Calculated properties

SevenNet-0 (machine-learned potential) gives tungsten molybdenum carbide (W2MoC3) (space group P-6m2, No. 187) a volume of 10.5 A^3/atom.
r2SCAN+rVV10 predicts that BeCO3 (space group P1) has a volume of 8.8 A^3/atom.
LDA gives rhombohedral Al4C3 (space group R-3m, No. 166) (+2.25% uniaxial strain along [0001]) a volume of 11.5 A^3/atom. In experiments on unstrained Al4C3 (R-3m), the volume is 11.42 Å³/atom (diffraction).
r2SCAN+rVV10 gives cesium silver zinc sulfide (CsAgZnS2) (space group Cmme, No. 67) a volume of 25.7 A^3/atom.